Simulation summary

Task: estimate the r2SCAN+rVV10 result for VPS4 (space group C2/m).
Answer: mean spins with what they induce (V) 2 μB

Task: estimate the r2SCAN+rVV10 result for triclinic C19H15NO4 (space group P-1, no. 2).
Answer: volume 9.0 Å³ per atom

Q: What does r²SCAN give for filled skutterudite NdFe4Sb12?
A: The mean Bader basin volume (Nd) is 21.3 Å³, the mean Bader basin volume (Fe) is 13.4 Å³ and the mean Bader basin volume (Sb) is 25.9 Å³.

Task: estimate the r²SCAN result for tetragonal TaV2Mo (space group P4/mmm, no. 123).
Answer: permittivity at 633 nm (ε1) 3.1 and permittivity at 633 nm (ε2) 25

Q: What does r2SCAN+rVV10 give for tetragonal Mg2InBi (space group P4/mmm, no. 123)?
A: The nearest neighbours (Mg–Bi) is 3.21 Å and the nearest neighbours (Mg–In) is 3.21 Å.

Task: estimate the LDA result for triclinic C23H6F10O2S2 (space group P-1, no. 2) (at 1 GPa) (remark: doubtful).
Answer: mean electron mass 5.83 electron masses

Task: estimate the r2SCAN+SOC result for the tetragonal Hf3Zr2C5 (110) surface (space group I4/mmm, no. 139) (6.9 Å film) (remark: doubtful: it includes the strain energy of another functional's geometry).
Answer: surface energy 1.83 J/m²

Q: What does r²SCAN give for tetragonal LaNiIrGa2 (space group I-4m2, no. 119)?
A: The permittivity at 633 nm (ε1) is -4.4 and the permittivity at 633 nm (ε2) is 16.

Task: estimate the r²SCAN result for PrOs4Sb12 (space group Im-3).
Answer: unscreened plasma energy of free electrons 1.89 eV, lowest plasmon 16.51 eV, sunlight absorbed by an opaque piece 53 %, daylight through a 10 nm film 22 % and mean interband ε2 from 800 to 2500 nm 9.4

Q: What does PBEsol give for triclinic Ag2AlAsS4 (space group P1, no. 1)?
A: The longest distance from S to its first shell of neighbours is 2.646 Å.

Q: What does r2SCAN+rVV10 give for trigonal gold diantimonide (space group P-3m1, no. 164)?
A: The bulk modulus is 75 GPa.

Q: What does HSE06 give for tetragonal Y4ScSb5 (space group I4/m, no. 87) (remark: doubtful: it includes the strain energy of another functional's geometry)?
A: The energy of formation is -1.33 eV per atom.

Task: estimate the HSE06+SOC result for monoclinic Bi3InSn2Se8 (space group C2/m, no. 12).
Answer: electron mass in the lightest direction 0.085 m_e, electron mass in the heaviest direction 1.8 m_e, electron density of states mass 0.26 m_e, effective density of conduction states at 300 K 3.3e+18 per cm³, hole mass 0.58 m_e and hole mass in the lightest direction 0.45 m_e

Task: estimate the r2SCAN with HSE06's shift result for Sb47Te16S37 glass (at.%) (remark: a learned potential made the glass; this method failed a lab check: Tauc gap, between like materials).
Answer: calculated Tauc gap 1.002 eV

Q: What does r2SCAN+rVV10 give for triclinic C8H7CoNO5 (space group P-1, no. 2)?
A: The quadrupole coupling size (Co) is 94.7 MHz and the highest NQR line (Co) is 18.4 MHz.

Q: What does r²SCAN give for monoclinic Sc6SiAs2S3 (space group C2/m, no. 12) (remark: metallic, and in good metals electrons carry most of the heat)?
A: The bulk over shear modulus is 1.45, the longitudinal sound speed is 6.75 km/s, the transverse sound speed is 4.05 km/s, the mean sound speed is 4.48 km/s, the Debye temperature is 498 K and the minimum lattice thermal conductivity is 1.2 W/(m K).

Q: What does r²SCAN give for orthorhombic FrIrTeO6 (space group Imma, no. 74)?
A: The electron mass (along a) is 0.51 m_e, the electron mass (along c) is 1.8 m_e and the electron mass (along b) is 2.7 m_e.

Q: What does r²SCAN give for tetragonal DyPd2Ge2 (space group I4/mmm, no. 139)?
A: The plasma frequency is 5.51 eV, the rms Fermi velocity is 6.89 ×10⁵ m/s, the resistivity times mean free path is 11.5 ×10⁻¹⁶ Ω m², the lowest plasma frequency is 4.66 eV, the highest plasma frequency is 6.91 eV and the resistivity times mean free path along best axis is 7.77 ×10⁻¹⁶ Ω m².

Task: estimate the r²SCAN result for tetragonal zinc orthosilicate (space group I-42d, no. 122).
Answer: density 4.67 g/cm³, energy above competing phases 16 meV/atom and cohesive energy 4.96 eV/atom
Experimentally, Zn2SiO4 (willemite, R-3) has a density of 3.9 g/cm³.

Q: What does r²SCAN give for tetragonal Mg4Pt5Al (space group P4/mmm, no. 123)?
A: The permittivity at 633 nm (ε1) is -8.6 and the permittivity at 633 nm (ε2) is 16.

Task: estimate the HSE06 result for the complex formed by a Li atom occupying a Ga lattice site and the Li interstitial in hexagonal gallium(III) nitride.
Answer: binding energy (positive if they attract) (Fermi level at the valence band's top) 0.76 eV, binding energy (positive if they attract) (Fermi level at mid-gap) 1.76 eV, binding energy (positive if they attract) (Fermi level at the conduction band's bottom) 1.76 eV and binding energy (positive if they attract) (between neutral defects) 3.78 eV

Task: estimate the r2SCAN+U result for hexagonal NaU3O8 (space group P-62m, no. 189).
Answer: mean electron mass 4.70 electron masses

Task: estimate the vdW-DF3-opt2 result for schafarzikite (FeSb2O4).
Answer: volume 15.2 Å³ per atom
Measurements on it find a volume of 15.60 Å³/atom (diffraction).

Task: estimate the r²SCAN result for Nb3Ni2Si3Ge (space group Cm).
Answer: mean distance from the Nb site to its first shell of neighbours 2.837 Å

Task: estimate the SG4 result for tetragonal ZrTaV2Ge2 (space group P4mm, no. 99).
Answer: volume 15.7 Å³ per atom

Q: What does LDA give for trigonal InSbS3 (space group P3m1, no. 156) (on the lattice of InSbSe3)?
A: The hole mass (harmonic mean over directions) is 0.669 m_e.

Q: What does r2SCAN+rVV10 give for BiGa2AlSe6 (space group C2/c)?
A: The shear modulus is 7.8 GPa, the Young's modulus is 20.6 GPa, the Poisson ratio is 0.32, the density is 4.95 g/cm³, the hydrostatic bulk modulus is 17.0 GPa and the universal anisotropy index is 3.2.

Task: estimate the PBEsol result for tetragonal Cs2MgPbSe4 (space group I-42m, no. 121) (on the lattice of Cs2MgPbTe4).
Answer: lowest optical phonon at the zone centre (negative if imaginary) 16.10 cm⁻¹

Q: What does r2SCAN+SOC give for tetragonal Co4Ni15Cu (space group P4/mmm, no. 123)?
A: The spin magnetisation is 1.02 T.

Task: estimate the r²SCAN result for monoclinic SrBiO3 (space group C2/c, no. 15).
Answer: elastic constant (C46) 5.8 GPa

Q: What does r²SCAN give for orthorhombic GdNi4Si (space group Cmmm, no. 65)?
A: The elastic constant (C11) is 250 GPa, the elastic constant (C12) is 102 GPa, the elastic constant (C13) is 115 GPa, the elastic constant (C22) is 275 GPa, the elastic constant (C23) is 119 GPa and the elastic constant (C33) is 310 GPa.

Q: What does r²SCAN give for tetragonal UFeGeN (space group P4/nmm, no. 129)?
A: The mean Bader charge (U) is 2.09 e, the mean Bader charge (Fe) is 0.22 e, the mean Bader charge (Ge) is -0.84 e and the mean Bader charge (N) is -1.47 e.